Within r²SCAN, orthorhombic La2MgSe5Zn in Cmc21, #36 is found to have an averaged LO-phonon energy ELO of 25 meV.

monoclinic trititanium pentoxide in C2/m, #12 was studied in r2SCAN+rVV10 (remark: the magnetic order is undecided), where its maximum local moment m_max equals 0.21 μB, its magnetization equals 0.00 T, its abs(P(EF)) equals 0.00 % and its ferromagnetic stabilization energy relative to the lowest competing magnetic order equals -4 meV per magnetic atom.

Within r²SCAN, Y3FeB7 in Cmcm is found to have a volume dependence of the magnetic moment, ∂ln m/∂ln V of 3.32 and a hydrostatic bulk modulus of 169 GPa.

The (110) face of orthorhombic AuS4V2 in Imm2, #44 (12.3 Å thick layer) was studied in rMS-RPBEl, where its surface electron affinity χ equals 4.56 eV.

Within HSE, CsCu4S3 in P4/mmm is found to have a calculated band gap of 0.00 eV.

rhombohedral FeNiSb2Zr2 in R3m, #160 was studied in r²SCAN, where its square root of the c-axis mean-square displacement (MSD) of Sb at 298 K equals 0.063 Å and its u_rms of Sb perpendicular to c at 298 K equals 0.063 Å.

hexagonal NbTi2Zn6 in P6/mmm, #191 was studied in r²SCAN, where its maximum spin moment within an atomic sphere equals 0.48 μB.

rhombohedral BaO2Tl2 in R-3m, #166 was studied in r2SCAN+rVV10, where its bulk elastic modulus equals 38 GPa.

Within r²SCAN, monoclinic As6NiP2Ru3 in P2/m, #10 is found to have a ρλ along the worst axis of 51.4 ×10⁻¹⁶ Ω m².

The (103) face of tetragonal LaSbSc in I4/mmm, #139 (top layer half a plane of Sc, then Sb) was studied in r2SCAN+rVV10, where its m_loc of the uppermost Sc sites equals 0.52 μB and its m_loc of the uppermost La sites equals 0.19 μB.

tetragonal Cu2FeNi9 in P4/mmm, #123 was studied in r2SCAN+SOC, where its Cu orbital moment for magnetization along the c axis equals 0.003 μB and its copper orbital moment m_orb for S ∥ a equals 0.001 μB.

Within r²SCAN, triclinic Al2O5Te in P-1, #2 is found to have a calculated band gap of 3.20 eV.

tetragonal MoTa5 in P4/mmm, #123 was studied in r²SCAN, where its ΔHf equals -0.07 eV atom⁻¹.

Within PET-OMat-S (machine-learned potential), Ba2SrAg6 in P6/mmm is found to have a ΔHf of -0.30 eV atom⁻¹.

Within HSE, TbLuCu2O2Se2 in P4mm (remark: 4f levels left out) is found to have a calculated band gap of 2.28 eV.

tetragonal RaTe3 in P-421m, #113 was studied in r²SCAN, where its mean atomic volume equals 38.1 Å3/atom.

Within r2SCAN+rVV10, hexagonal Gd5Sb3 in P63/mcm, #193 is found to have a g(EF) of 0.46 per eV per atom.

Within r²SCAN, orthorhombic Hf3Pd2Sb6Ta in Fmm2, #42 is found to have a calculated band gap of 0.00 eV.

Within HSE, rhombohedral CoGeLa2 in R3m, #160 is found to have a lowest ω_opt(Γ) (< 0 if imaginary) of 71.92 1/cm.

tetragonal Au2GeTe4Zn in I-4, #82 was studied in r²SCAN, where its calculated density equals 7.244 g/cm3, its mean nearest-neighbour distance equals 2.669 Å, its lattice parameter a equals 6.242 Å, its unit-cell edge length c equals 12.27 Å and its average distance from Au to its 4 nearest neighbors equals 2.723 Å.

Within r²SCAN, monoclinic AuGe4Rh3 in Pm, #6 is found to have a bulk elastic modulus of 155 GPa.

cubic Cu7PSe6 in P213, #198 was studied in HSE, where its calculated minimum direct energy gap equals 0.94 eV and its calculated SOC-corrected band gap equals 0.91 eV.

rhombohedral Ag7F12Zn in R-3, #148 was studied in r²SCAN, where its bulk elastic modulus equals 22 GPa.

orthorhombic FeSTe in Pmn21, #31 was studied in r²SCAN, where its calculated spin-orbit-corrected direct band-gap energy equals 1.02 eV.

monoclinic Mg2NiO6W in P21/c, #14 was studied in r2SCAN+U, where its mean Bader charge on magnesium atoms equals 1.77 e, its mean Bader charge on nickel atoms equals 1.37 e, its mean Bader charge on tungsten atoms equals 3.20 e and its mean Bader charge on oxygen atoms equals -1.35 e.

Within AM05, Co3Pt in I4/mmm (-4.5% uniaxial strain along [001], other dimensions held) is found to have a magnetization M of 1.38 Bohr magnetons per atom.

S substituting for O (SO) in tetragonal AgO2Sr in P4/mmm, #123 (1/16 substitution) was studied in HSE, where its D(E) averaged from about 0.4 eV below to about 0.4 eV above EF equals 0.123 states/eV per atom.

Rb2AmCl5 in Pnma was studied in r2SCAN+rVV10, where its energy above the hull (EAH) equals 0.0 meV/atom, its cohesive energy per atom equals 3.77 eV atom⁻¹, its calculated density equals 4.25 g/cm3 and its formation energy with SOC equals -2.432 eV atom⁻¹.

Within PET-OMat-S (machine-learned potential), tetragonal AsLaRh in I41md, #109 is found to have a mean atomic volume of 22.3 Å3/atom. Experimentally, it has a volume of 21.84 Å³/atom (diffraction).

tetragonal Cu2TeY5 in I4/mcm, #140 was studied in r²SCAN, where its real dielectric function ε1(633 nm) equals -1.6 and its imaginary relative permittivity (2nk) at 633 nm equals 14.

rhombohedral trinickel disulfide was studied in HSE, where its calculated band gap equals 0.00 eV. In experiments on it, the band gap is 0 eV (a metal, no gap).

The (0001) face of hexagonal tungsten sulfoselenide in P-6m2, #187 (top layer S, then W, from the bulk band edges) was studied in r2SCAN+rVV10, where its surface IP equals 5.20 eV.